DFT results

Zn3MnSe4 [I-42m] | r2SCAN | average vibrational frequency of the zinc atoms: 143 cm⁻¹ | average vibrational frequency of the manganese atoms: 166 cm⁻¹ | average vibrational frequency of the selenium atoms: 156 cm⁻¹
Zr2Ir2Ge [C2/c] | r2SCAN | average interband dielectric loss factor ε″ over the 800–2500 nm band: 43
CdGaAsS [R3m], hole-type charge carriers | r2SCAN with spin–orbit coupling (remark: The undoped crystal's own electrons and holes change the coefficient by 10 μV/K or more up to 10¹⁸ per cm³ at 900 K, and the second set's often at heavier doping and lower temperature too. Those values hang on the gap, and on giving electrons and holes the same relaxation time. r2SCAN usually makes a gap too narrow. HSE06 gives these bands a gap of 1.30 eV) | maximum S²σ/τ at 300 K: 6.6 ×10¹⁰ W/(m K² s) | maximum S²σ/τ at 600 K: 19 ×10¹⁰ W/(m K² s) | maximum S²σ/τ at 900 K: 35 ×10¹⁰ W/(m K² s)
Li4Mo3CrSi4B4P16(0001) [R3m], NSP calculation | r2SCAN (remark: may be polar) | γ_surf: 0.52 J m⁻²
Sr3Ni6Sb4As2 [Immm] | r2SCAN | atomic volume: 20.0 Å³/atom
Mg2In3Bi4 [C2/m] | r2SCAN+rVV10 | plasma energy: 4.50 eV | v_F,rms: 8.24 ×10⁵ m/s | ρλ: 22.8 ×10⁻¹⁶ Ω m² | lowest Drude plasma frequency: 2.77 eV | maximum plasma energy ħω_p: 6.45 eV | electrical resistivity times electron mean free path (ρ·λ) for transport along the best axis: 12.6 ×10⁻¹⁶ Ω m²
CaYCuTe2S [Cmcm] | r2SCAN | formation energy per atom: -1.50 eV/atom
ordered Sr0.5Ca0.5AuGa [P-3m1], +1.5% [1-100] uniaxial strain | PBEsol | electronic DOS in a window of about ±0.2 eV centered on the Fermi energy: 0.528 states/eV per atom | strain energy per atom: 1.702 meV atom⁻¹ | longitudinal stress in uniaxial tension (+) or compression (−): 1.574 GPa
iridium trifluoride [R-3c] | r2SCAN | per-axis rms displacement of Ir atoms from equilibrium at 298 K: 0.073 Å | per-axis rms displacement of F atoms from equilibrium at 298 K: 0.104 Å
Fr2OsO2F4 [C2/m] | r2SCAN | EFG asymmetry (Fr): 0.97 | principal component of the electric field gradient at the oxygen site: -7.38 ×10²¹ V/m² | EFG asymmetry (O): 0.03 | magnitude of C_Q(O): 4.57 MHz | highest ν_NQR(O): 1.37 MHz
BaCaCuGeSi2 [Fmmm] | r2SCAN | lightness (L*): 71 | redness (a*): -3 | colour coordinate b*: 0.00 | chroma C*: 3
Fe5CoRh2 [I4/mmm] | r2SCAN | modulus of rigidity (G): 111 GPa | modulus of elasticity: 281 GPa | Poisson's ratio ν: 0.27 | mass density: 9.05 g/cm^3 | bulk modulus (K): 207 GPa | elastic anisotropy (universal index): 0.22
Li3MnSbO6 [C2] | r2SCAN+U | largest local moment: 2.62 Bohr magnetons | saturation magnetization: 0.00 T | energetic preference for ferromagnetism over the lowest-lying alternative ordering: -1 meV per magnetic atom
TiSiC2 [R3m], +2% biaxial strain in the (0001) plane, other dimensions held | PBEsol (remark: without LO-TO splitting) | ω_max(Γ): 779 cm⁻¹
Li3GaAl2O6 [C2/m] | r2SCAN with spin–orbit coupling | spin splitting of the valence band: 0.00 meV | spin-splitting coefficient α_VB: 0.00 eV Å | conduction-electron spin splitting: 0.00 meV | conduction-band spin-splitting coefficient α: 0.00 eV Å
Er2C2Te [C2/c] | HSE06 | atomic volume: 19.3 Å³/atom
ZnAl2SiO6 [C2/c] | r2SCAN | elastic constant C11: 240 GPa | elastic constant C12: 64.2 GPa | elastic constant C13: 55.0 GPa | elastic constant C22: 61.9 GPa | elastic constant C23: 26.3 GPa | elastic constant C33: 53.9 GPa
BiCu6O8 [Fm-3m] | r2SCAN | bulk elastic modulus: 139 GPa
LaCrGe3 [P63/mmc] | r2SCAN with spin–orbit coupling | magnetocrystalline anisotropy coefficient: 0.23 MJ/m³ | magnetic anisotropy energy (MAE): 0.14 meV per magnetic atom
Ca3Ni6Sn5 [Immm] | r2SCAN | plasma energy: 3.57 eV | v_F,rms: 3.99 ×10⁵ m/s | ρλ: 17.0 ×10⁻¹⁶ Ω m² | lowest Drude plasma frequency: 2.77 eV | maximum plasma energy ħω_p: 4.07 eV | electrical resistivity times electron mean free path (ρ·λ) for transport along the best axis: 12.3 ×10⁻¹⁶ Ω m²
Y3CuO6 [P-1], Cu_{i} | r2SCAN with HSE06 band edges (remark: further charges may be stable) | unpaired electron number in the q = +3 state: 0.00 | unpaired electron number in the q = +2 state: 1 | unpaired electron number in the q = +1 state: 0.00
PbTiTeO6 [P312] | r2SCAN | formation energy per atom: -1.93 eV/atom
CaNb3S6 [P6322] | r2SCAN | plasma energy: 2.11 eV | v_F,rms: 3.01 ×10⁵ m/s | ρλ: 34.6 ×10⁻¹⁶ Ω m² | lowest Drude plasma frequency: 0.89 eV | maximum plasma energy ħω_p: 2.50 eV | electrical resistivity times electron mean free path (ρ·λ) for transport along the best axis: 25.2 ×10⁻¹⁶ Ω m²
La2Rh4Sn3As [P-4m2] | r2SCAN | unscreened Drude plasma energy: 3.54 eV | lowest of the three principal unscreened plasma energies: 2.44 eV | position of the lowest plasmon resonance: 12.12 eV | solar absorptance of an opaque sample: 45 % | T_vis of a 10 nm film: 32 % | bandwidth of hyperbolic dispersion: 0.00 eV
Sc4ZrLi5 [P4/mmm] | r2SCAN | bulk elastic modulus: 40 GPa
NaV2O5 [Pmmn] | r2SCAN+U | atomic volume: 12.2 Å³/atom [observed: volume 12.25 Å³/atom (295 K, diffraction)]
Tl2IF5 [P-1] | r2SCAN+rVV10 | m_h at 6° to [100]: 0.51 m_e | hole effective mass m_h* at 7° from [010]: 1.6 m_e | effective hole mass along a direction tilted 8° from the normal to the a–b plane: 13 m_e
Ta3W2Fe [P4/mmm] | r2SCAN | Fermi-level density of states: 0.51 per eV per atom
ordered Mg0.5Zn0.5TiO3 [R3], T/K = 300 | r2SCAN | cubic anharmonic force as a percentage of the harmonic force at classical thermal displacements: 15 | percentage share of four-phonon interactions in the scattering of heat-conducting phonons: 9 | wave-like tunneling share of κ_L in percent: 9
Y5AgS8 [I-4] | r2SCAN | ΔE_hull: 49 meV atom⁻¹ | E_coh: 5.48 eV/atom | mass density: 4.61 g/cm^3
Ti12TaSn3 [Pmmm] | r2SCAN | saturation magnetization: 0.22 T | spin polarization at the Fermi level: 24 %
UAsTe [I4/mmm] | PBEsol | formation energy per atom: -0.62 eV/atom